Computed values

Crystal, Symmetry, System, experiment, Method, Atomic volume [A^3/atom]
SrCuRhSb2 (strontium copper rhodium antimonide), #129, -, -, DFT (PBEsol), 21.8
CaFe4Si2 (calcium iron silicide), #136, spin-unpolarized, -, DFT (r2SCAN), 12.9
Ba2CaWO6 (barium calcium tungsten oxide), #87, -, volume 14.81 Å³/atom (diffraction), r²SCAN+U, 14.8
Be2Zn3S4Se, #119, -, -, PET-OMat-S (machine-learned potential), 18.4
Ba2ScBiO6, P4/mmm, P4/mmm order with 67% unlike pairs, -, DFT (r2SCAN), 14.9
Ca4As2S, #122, -, -, r²SCAN+rVV10, 24.2
GaMoO4F, #129, at 4 GPa, -, SOGGA, 12.6
intermetallic La3CoCu, #2, -, -, DFT (r2SCAN), 27.2
Ba2Sr2Bi3SnO12, #148, -, -, r²SCAN+rVV10, 15.4
Au3In2Si (gold indium silicide), #63, -, -, DFT (r2SCAN), 20.4
AlGaN2, Pmn21, -, -, PET-OMat-S (machine-learned potential), 11.2
V3SnC (vanadium tin carbide), #63, -, -, DFT (PBEsol), 13.3
Lu-123 (Ba2LuCu3O7), -, -, -, DFT (r2SCAN), 13.1
Ce2(CN2)3, #12, -, -, DFT (r2SCAN), 14.5
In6SeS3, #6, -, -, DFT (r2SCAN), 25.4
intermetallic Mg2Zr2Mn, #139, under uniaxial strain of -1% in the [110] direction, -, CHGNet 0.3.0 (machine-learned potential), 20.4
Ba3Y2MoO9 (barium yttrium molybdenum oxide), #164, -, -, PET-OMat-S (machine-learned potential), 15.9
CuFeV2O7, C2, -, -, r²SCAN+U, 12.0
Cu3Sc3SiSe8, #81, -, -, r²SCAN+SOC, 24.6
IrPt3Rh4, R-3m, at 3 GPa, -, DFT (PBEsol), 14.0
CaSeO4, #141, -, -, DFT (PBEsol), 13.7
stannite Cu2CdGeSe4, I-42m, +0.8% uniaxial strain along [100], -, AM05, 23.6
intermetallic PdCuZn4, #12, -, -, DFT (r2SCAN), 13.5
intermetallic CaAuCdIn, #36, -, -, DFT (r2SCAN), 23.4
intermetallic Sr4CuAu, #123, -, -, PET-OMat-S (machine-learned potential), 37.8
intermetallic Ta2Ni7, #12, -, -, DFT (r2SCAN), 11.8
intermetallic MnFePt14, #38, -, -, DFT (r2SCAN), 15.1
GdScO3, Pnma, -, volume 12.47 Å³/atom (diffraction), DFT (r2SCAN), 12.5
Li2AgSnF8 (lithium silver tin fluoride), #65, -, -, DFT (r2SCAN), 12.2
intermetallic CoNi3, #51, -, -, DFT (r2SCAN), 10.6
MgHg2S3, Cc, -, -, DFT (PBEsol), 24.4
Rb2GdYO4 (rubidium gadolinium yttrium oxide), #10, -, -, r²SCAN+rVV10, 17.2